compound & space group & observed & theory & remark & result \\
\hline
CoO2 & C2/m & - & r2SCAN+U & - & largest atomic moment 0.88 μB; magnetisation 0.00 T; lead of parallel spins over the best other order -11 meV per magnetic atom \\
SrMn(CO3)2 & P-1 & - & r2SCAN+U & - & largest atomic moment 4.27 μB; magnetisation 0.00 T; lead of parallel spins over the best other order -4 meV per magnetic atom \\
ZrMnGe2 & Pbam & - & r2SCAN meta-GGA & - & largest atomic moment 3.11 μB; magnetisation 0.00 T; size of the spin polarisation at Fermi level 0.00 %; lead of parallel spins over the best other order -26 meV per magnetic atom \\
LiCa7(O2)8 & P1 & - & r2SCAN0 & the magnetic order is undecided & largest atomic moment 0.31 μB; magnetisation 0.04 T; lead of parallel spins over the best other order 0.0 meV per magnetic atom \\
LuMn2Ge2 & I4/mmm & ordered moment = 2.32 μB (polycrystal, for Mn, 2 K, neutron powder diffraction) & r2SCAN meta-GGA & - & largest atomic moment 3.37 μB; magnetisation 0.00 T; size of the spin polarisation at Fermi level 0.00 %; lead of parallel spins over the best other order -35 meV per magnetic atom \\
YB & Cmcm & - & r2SCAN meta-GGA & the magnetic order is undecided & largest atomic moment 0.08 μB; magnetisation 0.06 T; size of the spin polarisation at Fermi level 9 % \\
YMnNi4 & F-43m & - & r2SCAN meta-GGA & - & largest atomic moment 4.14 μB; magnetisation 0.80 T; size of the spin polarisation at Fermi level 73 %; lead of parallel spins over the best other order 30 meV per magnetic atom \\
Eu4H9 & I4/mmm & - & HSE06 hybrid DFT & the magnetic order is undecided & largest atomic moment 6.71 μB; magnetisation 1.78 T; lead of parallel spins over the best other order 8 meV per magnetic atom \\
Cu2Cr3TiS8 & R-3m & - & r2SCAN meta-GGA & - & largest atomic moment 2.70 μB; magnetisation 0.39 T; size of the spin polarisation at Fermi level 75 %; lead of parallel spins over the best other order 6 meV per magnetic atom \\
CsNi2Te2 & I4/mmm & - & r2SCAN meta-GGA & - & largest atomic moment 0.54 μB; magnetisation 0.00 T; size of the spin polarisation at Fermi level 0.00 %; lead of parallel spins over the best other order -9 meV per magnetic atom \\
CoPdSn4 & P4/mmm & - & r2SCAN meta-GGA & the magnetic order is undecided & largest atomic moment 0.42 μB; magnetisation 0.00 T; size of the spin polarisation at Fermi level 0.00 %; lead of parallel spins over the best other order -1 meV per magnetic atom \\
Y7Cu16TiO32 & P1 & - & HSE06 hybrid DFT & the magnetic order is undecided & largest atomic moment 0.71 μB; magnetisation 0.18 T; lead of parallel spins over the best other order 0.1 meV per magnetic atom \\
Ba3MnO5 & I4/mcm & - & r2SCAN meta-GGA & - & largest atomic moment 2.22 μB; magnetisation 0.00 T; lead of parallel spins over the best other order -5 meV per magnetic atom \\
Mg2Co5B4 & Pbam & - & r2SCAN meta-GGA & - & largest atomic moment 1.11 μB; magnetisation 0.40 T; size of the spin polarisation at Fermi level 46 %; lead of parallel spins over the best other order 18 meV per magnetic atom \\
Ti4Si & P-1 & - & r2SCAN meta-GGA & - & largest atomic moment 0.53 μB; magnetisation 0.00 T; size of the spin polarisation at Fermi level 0.00 % \\
RbO3 & P21/c & - & r2SCAN+U & - & largest atomic moment 0.29 μB; magnetisation 0.00 T; lead of parallel spins over the best other order -1 meV per magnetic atom \\